Task: estimate the r2SCAN meta-GGA result for AuAg₂Na₃F₆ [C2/m, #12] (under biaxial strain of +1.6% in the (001) plane) (remark: without LO-TO splitting).
Answer: highest zone-center phonon 517 cm-1

Task: estimate the rVV10 result for WCl6 [R-3] (at 2 GPa) (remark: without LO-TO splitting).
Answer: highest zone-center phonon 397 cm-1
Experimentally, WCl6 (R-3) at ambient pressure has a highest zone-centre phonon of 409 cm⁻¹ (powder, 295 K, FT-Raman).

Q: What does DFT (PBEsol) give for ZrInZn2 [I-4m2] (remark: without LO-TO splitting)?
A: The highest zone-center phonon is 194 cm-1.

Task: estimate the PET-MAD-S 1.6 (machine-learned potential) result for PdPt₅ [Cmmm, #65] (+4.5% [001]/[100] shear strain) (remark: without LO-TO splitting).
Answer: highest zone-center phonon 197 cm-1

Q: What does r2SCAN meta-GGA give for Ga₂GeO₅ [Cmcm, #63] (remark: without LO-TO splitting)?
A: The highest zone-center phonon is 861 cm-1.

Task: estimate the HSE06 hybrid DFT result for Ir₇Mo [Fm3̄m, #225] (remark: without LO-TO splitting).
Answer: highest zone-center phonon 196 cm-1

Q: What does PET-OMat-S (machine-learned potential) give for W₂Ti₂N₃ [I4/mmm, #139] (remark: without LO-TO splitting)?
A: The highest zone-center phonon is 714 cm-1.

Task: estimate the r2SCAN+U result for Ba3FeIr2O9 [P63/mmc] (remark: without LO-TO splitting).
Answer: highest zone-center phonon 719 cm-1

Task: estimate the DFT (PBEsol) result for KBr₂ [R3̄m, #166] (remark: without LO-TO splitting).
Answer: highest zone-center phonon 228 cm-1

Task: estimate the r2SCAN meta-GGA result for Cu3Si [Pmmn] (remark: without LO-TO splitting).
Answer: highest zone-center phonon 318 cm-1

Q: What does r2SCAN meta-GGA give for VSc₆O₁₂ [R3̄, #148] (remark: has imaginary modes; without LO-TO splitting)?
A: The highest zone-center phonon is 720 cm-1.

Task: estimate the r2SCAN meta-GGA result for V₂Mg₂SrO₈ [I4₁cd, #110] (remark: without LO-TO splitting).
Answer: highest zone-center phonon 954 cm-1

Task: estimate the r2SCAN meta-GGA result for BaNbF7 [P21/m] (remark: without LO-TO splitting).
Answer: highest zone-center phonon 637 cm-1

Q: What does rev-vdW-DF2 give for L12 Pt3Sn [Pm-3m] (+1% biaxial strain in the (001) plane) (remark: without LO-TO splitting)?
A: The highest zone-center phonon is 167 cm-1.

Task: estimate the PET-MAD-S 1.6+D3(BJ) (machine-learned potential) result for orthorhombic trizirconium tetranitride (remark: without LO-TO splitting).
Answer: highest zone-center phonon 774 cm-1

Task: estimate the r2SCAN meta-GGA result for Sc₂BaS₄ [Cmcm, #63] (remark: without LO-TO splitting).
Answer: highest zone-center phonon 366 cm-1

Task: estimate the DFT (PBEsol) result for PdPtNiHf [Pmmm, #47] (remark: without LO-TO splitting).
Answer: highest zone-center phonon 210 cm-1

Task: estimate the BEEF-vdW result for PbHg3Te4 [P-43m] (remark: without LO-TO splitting).
Answer: highest zone-center phonon 107 cm-1

Q: What does PET-OMat-S (machine-learned potential) give for CaZnLaAg [P4mm] (remark: without LO-TO splitting)?
A: The highest zone-center phonon is 158 cm-1.

Q: What does r2SCAN meta-GGA give for L12 TaIr3 [Pm-3m] (remark: without LO-TO splitting)?
A: The highest zone-center phonon is 178 cm-1.

Q: What does HSE06 hybrid DFT give for AlGa₂Ta [I4/mmm, #139] (remark: without LO-TO splitting)?
A: The highest zone-center phonon is 337 cm-1.

Task: estimate the rVV10 result for Hf4TiS6Se4 [P3m1] (+1% uniaxial strain along [1-100], other dimensions held) (remark: without LO-TO splitting).
Answer: highest zone-center phonon 313 cm-1

Task: estimate the r2SCAN+rVV10 result for PtAg₂F₆ [R3̄, #148] (remark: without LO-TO splitting).
Answer: highest zone-center phonon 576 cm-1

Task: estimate the r2SCAN+U result for YFeIrO6 [P-31c] (remark: has imaginary modes; without LO-TO splitting).
Answer: highest zone-center phonon 697 cm-1

Q: What does DFT (PBEsol) give for Hf3PN [Cmcm] (remark: without LO-TO splitting)?
A: The highest zone-center phonon is 602 cm-1.

Task: estimate the r2SCAN+D3(BJ) result for Bi2N [R-3m] (remark: without LO-TO splitting).
Answer: highest zone-center phonon 127 cm-1

Task: estimate the HSE06 hybrid DFT result for Hg₄Cd₃ZnMg₄ [P4̄3m, #215] (remark: without LO-TO splitting).
Answer: highest zone-center phonon 203 cm-1

Q: What does AM05 give for B20 iron monosilicide (remark: without LO-TO splitting)?
A: The highest zone-center phonon is 484 cm-1.
When it is measured, the highest zone-centre phonon is 454 cm⁻¹ (cubic B20, single crystal, 4 K, far-infrared reflectivity).

Q: What does r2SCANh give for Sc2TeO6 [P321] (remark: without LO-TO splitting)?
A: The highest zone-center phonon is 800 cm-1.

Q: What does GFN1-xTB (tight binding) give for Cu7Pb [Fm-3m] (remark: without LO-TO splitting)?
A: The highest zone-center phonon is 174 cm-1.

Q: What does r2SCAN+rVV10 give for C₁₂H₁₀CdN₂O₄ [I4₁22, #98] (remark: without LO-TO splitting)?
A: The highest zone-center phonon is 3180 cm-1.

Task: estimate the r2SCAN meta-GGA result for SnCa₅S₆ [C2/m, #12] (remark: without LO-TO splitting).
Answer: highest zone-center phonon 261 cm-1